{"formula": "orthorhombic potassium beryllium phosphate", "sg": "Pna21, no. 33", "xc": "DFT (r2SCAN)", "calculated band gap [eV]": 6.07}
{"formula": "monoclinic La2AlSn2", "sg": "C2/m, no. 12", "xc": "DFT (r2SCAN)", "elastic modulus c11 [GPa]": 111, "elastic modulus c12 [GPa]": 23.9, "elastic modulus c13 [GPa]": 26.0, "elastic modulus c22 [GPa]": 115, "elastic modulus c23 [GPa]": 52.9, "elastic modulus c33 [GPa]": 99.7}
{"formula": "La2Ru2Si2B", "sg": "C2/m", "xc": "DFT (r2SCAN)", "resistivity × MFP, worst axis [×10⁻¹⁶ Ω m²]": 51.0}
{"formula": "Pm-3m RbCaF3(110) on I-42d CuGaTe2(110)", "xc": "r2SCAN+rVV10", "ideal work of separation [J/m^2]": 0.67, "shortest nearest-neighbour distance across the interface [Å]": 1.94, "interface dipole barrier [eV]": -0.23}
{"formula": "RbKCuF4", "sg": "Cmcm", "xc": "DFT (r2SCAN)", "calculated band gap [eV]": 0.00}
{"formula": "GdAlO3", "sg": "R-3c", "case": "(11-20) surface, ending in 2 O over O", "xc": "DFT (r2SCAN)", "μ_loc (topmost Gd atoms) [μ_B]": 6.84}
{"formula": "monoclinic tantalum diantimonide", "sg": "C2/m, no. 12", "xc": "HSE06+SOC", "Seebeck coeff. (intrinsic, 3rd most conductive direction, 300 K) [μV/K]": -28, "Seebeck coeff. (intrinsic, 3rd most conductive direction, 600 K) [μV/K]": -41, "Seebeck coeff. (intrinsic, 3rd most conductive direction, 900 K) [μV/K]": -34}
{"formula": "orthorhombic tin(II) tungstate", "sg": "Cmmm, no. 65", "xc": "r2SCAN shifted to the HSE06 gap", "calculated offset of the absorption onset above the band gap [eV]": 0.37, "absorption threshold for vertical transitions at α = 10 μm⁻¹ [eV]": 2.56, "absorption coefficient at 589 nm from direct transitions [per μm]": 2.7, "photovoltaic efficiency limit of a 0.5 μm film from direct optical transitions [%]": 23.3}
{"formula": "In3Ga3As2Sb4", "sg": "Pmm2", "xc": "PET-OMAD-S (machine-learned potential)", "remark": "without LO-TO splitting", "highest phonon wavenumber at q = 0 (without LO–TO splitting) [1/cm]": 223}
{"formula": "Au4Cu2Zn3", "sg": "C2/m", "xc": "DFT (PBEsol)", "Debye temperature derived from elastic moduli [K]": 202.3}
{"formula": "ZnBeSe2", "sg": "I-42d", "xc": "hybrid DFT (HSE06)", "calculated band gap [eV]": 3.61}
{"formula": "tetragonal PrTeCl", "sg": "P4/nmm, no. 129", "case": "(0 0 1) face, top layer half a plane of Cl, then Pr", "xc": "r2SCAN+rVV10", "remark": "4f levels left out", "direction-averaged surface stress (tensile positive) [N/m]": 1.7}
{"formula": "alpha-bismuth sesquioxide", "case": "(001) in-plane biaxial strain of -0.8%", "xc": "CHGNet 0.3.0+D3(BJ) (machine-learned potential)", "remark": "doubtful: it relaxed to a cell whose proportions differ from the given one's by over 8%", "average volume per atom [Å³/atom]": 16.0, "experiment": "unstrained Bi2O3 (P21/c): volume = 16.51 Å³/atom (diffraction)"}
{"formula": "monoclinic calcium phosphinate", "sg": "C2/c, no. 15", "xc": "r2SCAN and r2SCAN+rVV10", "ε_s": 5.0}
{"formula": "triclinic CuAsO2", "sg": "P-1, no. 2", "xc": "r2SCAN+rVV10", "E_exf per unit area [meV/Å²]": 24.0, "per-atom exfoliation energy [meV atom⁻¹]": 89, "monolayer IP [eV]": 4.54, "electron affinity of the monolayer [eV]": 2.34}
{"formula": "hexagonal Cs6TiS4", "sg": "P63mc, no. 186", "xc": "r2SCAN+rVV10", "number of interstitial electrons per formula unit": 0.25}
{"formula": "Co4Zn5", "sg": "I4/mmm", "xc": "DFT (r2SCAN)", "E_f [eV/atom]": 0.00}
{"formula": "orthorhombic Ba2InSbSe5", "sg": "Cmc21, no. 36", "case": "Te substitutional on Sb (Te_Sb), in the growth regime where the defect forms most readily", "xc": "r2SCAN+rVV10 with HSE06 band edges", "remark": "further charges may be stable; By its imaginary polar vibration the perfect crystal would distort at 0 K, and these numbers are for the undistorted form", "charge-state +1 formation energy (E_F at the VB maximum) [eV]": -0.34, "charge-state 0 formation energy (E_F at the VB maximum) [eV]": 0.62, "charge-state -1 formation energy (E_F at the VB maximum) [eV]": 1.41}
{"formula": "rhombohedral KTc(SO4)2", "sg": "R-3, no. 148", "xc": "hybrid DFT (HSE06)", "calculated direct band gap [eV]": 2.38}
{"formula": "rhombohedral BaRhZn2", "sg": "R-3m, no. 166", "xc": "DFT (r2SCAN)", "EFG V_zz (Ba) [×10²¹ V/m²]": -15.6, "Ba-site field-gradient asymmetry parameter": 0.00, "magnitude of the Ba quadrupole coupling constant [MHz]": 89.0, "highest Ba NQR frequency [MHz]": 44.5, "EFG V_zz (Rh) [×10²¹ V/m²]": 3.89, "Rh-site field-gradient asymmetry parameter": 0.00}
{"formula": "monoclinic Hg2As3Br", "sg": "C2/c, no. 15", "case": "electron transport", "xc": "r2SCAN+SOC", "Seebeck coefficient (1e+18 cm⁻³ doping, 600 K) [μV/K]": -572, "Seebeck coefficient (1e+19 cm⁻³ doping, 600 K) [μV/K]": -375, "Seebeck coefficient (1e+20 cm⁻³ doping, 600 K) [μV/K]": -191, "Seebeck coefficient (1e+21 cm⁻³ doping, 600 K) [μV/K]": -59}
{"formula": "monoclinic Ti4Ta2C5", "sg": "C2/m, no. 12", "xc": "r2SCAN+DMFT at 600 K with a fixed double counting", "relative DMFT spectral weight of the magnetic ions at the poorer gap edge (taken as 0 for no gap or a gap set by a wide band) [%]": 0.00}
{"formula": "monoclinic Zr4Cu2In5", "sg": "P2/m, no. 10", "xc": "DFT (r2SCAN)", "magnetic moment [Bohr magnetons per atom]": 0.00}
{"formula": "monoclinic hafnium molybdate", "sg": "C2/c, no. 15", "case": "O monovacancy (V_O), Wyck. 8f, x/a = 0.13, y/b = 0.46, z/c = 0.66", "xc": "r2SCAN with HSE06 band edges", "remark": "further charges may be stable", "spectral width of the emission at T = 300 K (h⁺ capture, initial q = +1) [eV]": 0.68}
{"formula": "orthorhombic SrAg2SnS4", "sg": "I222, no. 23", "xc": "DFT (r2SCAN)", "ε_s": 14.3}
{"formula": "non-crystalline Si0.7Ta0.3O1.59N0.373", "xc": "DFT (r2SCAN)", "remark": "a learned potential made the glass", "E_form [eV/atom]": -2.478}
{"formula": "HgMoO4", "sg": "C2/c", "xc": "DFT (r2SCAN)", "averaged Hg self-IFC [N/m]": 200, "averaged Mo self-IFC [N/m]": 749, "averaged O self-IFC [N/m]": 247}
{"formula": "cubic TiMnRuSn", "sg": "F-43m, no. 216", "case": "(1 1 0) face, 6.5 Å thick layer", "xc": "MACE-MPA-0 (machine-learned potential)", "surface formation energy [J/m^2]": 1.65}
{"formula": "PbSnO3", "sg": "R-3", "xc": "DFT (r2SCAN)", "remark": "doubtful: two programs disagree under PBEsol", "lattice parameter c [Å]": 20.45}
{"formula": "monoclinic Mg2Pt2Ga3", "sg": "C2/m, no. 12", "xc": "DFT (r2SCAN)", "G [GPa]": 50.2, "Young's modulus [GPa]": 130, "Poisson ratio (ν)": 0.30, "ρ_calc [g/cm³]": 9.01, "bulk modulus −V(∂P/∂V) [GPa]": 105, "elastic anisotropy index Aᵁ": 0.80}
{"formula": "orthorhombic YLuFe2In4", "sg": "Amm2, no. 38", "xc": "DFT (r2SCAN)", "mean density of states in a window of roughly ±0.2 eV centred on E_F [states/eV per atom]": 0.510, "spin polarization near E_F [%]": -38.77, "maximum spin magnetic moment on a single atom [μ_B]": 2.729}
{"formula": "triclinic FeV(PO4)2F2", "sg": "P-1, no. 2", "case": "calculated at 600 K", "xc": "r2SCAN+U", "κ-weighted median phonon group velocity for transport along the most conductive direction [km s⁻¹]": 2.9, "median lifetime of heat-carrying phonons along the direction of highest thermal conductivity [ps]": 2.4}